First-principles data

DFT-r2SCAN run on Hf4ZrC4 (I4/m) finished: elastic tensor component C16 = 7.8 GPa
DFT-r2SCAN run on trigonal Al2COTi4 (P-3m1, no. 164) finished: mean imaginary dielectric constant ε₂ due to interband transitions at wavelengths of 800 to 2500 nm = 36
DFT-r2SCAN run on orthorhombic sodium platinum sulfide (Na2PtS2) (Cmc21, no. 36) finished: calculated max. energy gap near EF = 1.415 eV, calculated gap between the highest occupied and lowest unoccupied levels = 1.415 eV
a hybrid's calculation of manganese's light (HSE06 ΔSCF on r2SCAN+U's structure, scaled to measurement) run on rock-salt magnesia finished: luminescence energy of divalent manganese = 1.637 eV